Simulation summary

When Ga4SeTe3 [Pm] (applied [100]–[010] shear of +1.5%) is calculated with HSE06+D3(BJ), the computed E_gap is 0.72 eV.
When SrInPuCl6 [P-31c] is calculated with HSE06, the computed E_gap is 3.24 eV.
We ran HSE06 on HLi3O5W [Cc] and found that its computed E_gap is 4.31 eV.
When GaLiPtTi [F-43m] is calculated with HSE06, the computed E_gap is 1.77 eV.
We ran HSE06 on TeZn [F-43m] (applied [001]–[110] shear of +1.5%) and found that its computed E_gap is 2.18 eV. As measured, unstrained TeZn (F-43m) has a band gap of 2.39 eV (2 K).
When TiP-type AsHf ((0001) in-plane biaxial strain of +3%) is calculated with SCAN, the computed E_gap is 0.00 eV.
When AuInS2 [Pmn21] (at the lattice parameters of AgInS2) is calculated with rev-vdW-DF2, the computed E_gap is 0.00 eV.
When RuPtCuAl3 [Cmmm] (1 + 1 superlattice) is calculated with r2SCAN, the computed E_gap is 0.00 eV.